First-principles data

## Li3NbO4 [P21/m]
r²SCAN results
theoretical density: 3.14 g cm⁻³
energy relative to competing phases: 28 meV per atom
cohesive energy: 5.42 eV atom⁻¹

## KGeF3 [R-3m]
r2SCAN+rVV10 results
theoretical density: 3.16 g cm⁻³
cohesive energy: 4.15 eV atom⁻¹

## B4Sb3P [P-43m]
PBEsol results
theoretical density: 5.659 g cm⁻³
average nearest-neighbor distance: 2.106 Å
a-axis lattice constant: 5.052 Å
P–neighbour distance averaged over the 4 closest atoms: 2.020 Å
Sb–neighbour distance averaged over the 4 closest atoms: 2.249 Å

## BaIn2Sb2 [R3m]
r2SCAN+rVV10 results
theoretical density: 5.69 g cm⁻³
energy relative to competing phases: 22 meV per atom
cohesive energy: 3.26 eV atom⁻¹
electronic DOS g(EF): 0.01 per eV per atom

## SrMgZnN2 [P3m1]
r²SCAN results
theoretical density: 4.94 g cm⁻³
cohesive energy: 3.59 eV atom⁻¹

## Sr2FeRuO6 [I4/m]
r²SCAN results
theoretical density: 5.91 g cm⁻³

## LaIrS3 [Cmcm]
r²SCAN results
theoretical density: 7.28 g cm⁻³
energy relative to competing phases: 65 meV per atom
cohesive energy: 5.43 eV atom⁻¹

## Li3NiMnO5 [C2]
r2SCAN+U results
theoretical density: 4.29 g cm⁻³
energy relative to competing phases: 29 meV per atom

## ScCoC [P42/mmc]
r²SCAN results
theoretical density: 4.93 g cm⁻³
energy relative to competing phases: 42 meV per atom
cohesive energy: 5.84 eV atom⁻¹
electronic DOS g(EF): 0.38 per eV per atom

## chalcopyrite AgAlS2
PBEsol results
theoretical density: 3.995 g cm⁻³
average nearest-neighbor distance: 2.324 Å
a-axis lattice constant: 5.627 Å
cell length c: 10.45 Å
avg. NN distance at the S site (4 neighbors): 2.386 Å
lab value: density = 3.94 g/cm³ (chalcopyrite), a = 5.707, c = 10.28 Å (chalcopyrite, 298 K)

## FeMoO3 [P-1]
r2SCAN+U results
theoretical density: 5.85 g cm⁻³
energy relative to competing phases: 70 meV per atom

## SrPbF6 [P42/mcm]
r²SCAN results
theoretical density: 5.47 g cm⁻³
energy relative to competing phases: 7 meV per atom
cohesive energy: 4.17 eV atom⁻¹

## BeMn2S4 [Fd-3m]
r²SCAN results
theoretical density: 3.48 g cm⁻³
energy relative to competing phases: 78 meV per atom
cohesive energy: 4.08 eV atom⁻¹
electronic DOS g(EF): 0.41 per eV per atom

## Fe3Co8Be2Si3 [Pm-3m]
r²SCAN results
theoretical density: 7.48 g cm⁻³
energy relative to competing phases: 39 meV per atom
cohesive energy: 4.95 eV atom⁻¹
electronic DOS g(EF): 0.18 per eV per atom

## Ba2MnWO6 [R-3m]
r²SCAN results
theoretical density: 7.01 g cm⁻³
energy relative to competing phases: 80 meV per atom
cohesive energy: 5.95 eV atom⁻¹

## NiMnS2 [R-3m]
r²SCAN results
theoretical density: 4.96 g cm⁻³
cohesive energy: 4.03 eV atom⁻¹

## ordered Cs0.5Rb0.5O [Pmmn]
r²SCAN results
theoretical density: 4.26 g cm⁻³
energy relative to competing phases: 5 meV per atom

## CrRuRhSb [F-43m]
r²SCAN results
theoretical density: 10.34 g cm⁻³
energy relative to competing phases: 75 meV per atom
cohesive energy: 4.63 eV atom⁻¹
electronic DOS g(EF): 0.52 per eV per atom

## CaSiN2 [Pbca]
r²SCAN results
theoretical density: 3.31 g cm⁻³
cohesive energy: 5.52 eV atom⁻¹

## NbS [P-6m2]
r²SCAN results
theoretical density: 6.64 g cm⁻³
energy relative to competing phases: 81 meV per atom
cohesive energy: 5.76 eV atom⁻¹
electronic DOS g(EF): 0.63 per eV per atom

## SrMn2O4 [I41/a]
r²SCAN results
theoretical density: 4.98 g cm⁻³
energy relative to competing phases: 20 meV per atom
cohesive energy: 5.23 eV atom⁻¹

## Ca3SbAs [R-3]
r²SCAN results
theoretical density: 3.08 g cm⁻³
energy relative to competing phases: 64 meV per atom
cohesive energy: 3.57 eV atom⁻¹

## AlTi3S6 [C2/m]
r²SCAN results
theoretical density: 3.33 g cm⁻³
energy relative to competing phases: 76 meV per atom
cohesive energy: 5.00 eV atom⁻¹
electronic DOS g(EF): 0.12 per eV per atom

## YIr2Si2 [I4/mmm]
PBEsol results
theoretical density: 10.89 g cm⁻³
average nearest-neighbor distance: 2.530 Å
a-axis lattice constant: 4.037 Å
cell length c: 9.909 Å
avg. NN distance at the Ir site (4 neighbors): 2.388 Å
lab value: a = 4.048 Å (ThCr2Si2-type (low-temperature polymorph), 300 K, powder XRD)

## BaIr3Zn2 [P6/mmm]
PBE results
theoretical density: 12.63 g cm⁻³
energy relative to competing phases: -43 meV per atom
cohesive energy: 4.53 eV atom⁻¹
electronic DOS g(EF): 1.21 per eV per atom

## ordered AuAl1.5Ga0.5 [Pn-3m]
PBEsol results
theoretical density: 8.328 g cm⁻³
average nearest-neighbor distance: 2.603 Å
a-axis lattice constant: 6.011 Å
Ga–neighbour distance averaged over the 4 closest atoms: 2.603 Å
Al–neighbour distance averaged over the 4 closest atoms: 2.603 Å

## BaAl2 [P63/mmc]
r²SCAN results
theoretical density: 4.04 g cm⁻³
energy relative to competing phases: 97 meV per atom
cohesive energy: 3.27 eV atom⁻¹
electronic DOS g(EF): 0.47 per eV per atom

## InTeCl [P213]
r2SCAN+rVV10 results
theoretical density: 4.76 g cm⁻³
energy relative to competing phases: 53 meV per atom
cohesive energy: 2.98 eV atom⁻¹

## Hf3Mo3Ge2As [P-6]
r²SCAN results
theoretical density: 11.33 g cm⁻³
cohesive energy: 5.76 eV atom⁻¹
electronic DOS g(EF): 0.782 per eV per atom

## Cs2U2O7 [C2/m]
r²SCAN results
theoretical density: 6.48 g cm⁻³
energy relative to competing phases: 7 meV per atom
cohesive energy: 5.96 eV atom⁻¹

## Cu4NiSi2S7 [C2]
PBE results
theoretical density: 3.98 g cm⁻³
energy relative to competing phases: 26 meV per atom
cohesive energy: 3.96 eV atom⁻¹
electronic DOS g(EF): 0.42 per eV per atom

## CrB-type ZrNi
r²SCAN results
theoretical density: 7.52 g cm⁻³
cohesive energy: 5.63 eV atom⁻¹
electronic DOS g(EF): 0.49 per eV per atom
lab value: cohesive energy = 5.88 eV per atom (B33 (CrB type))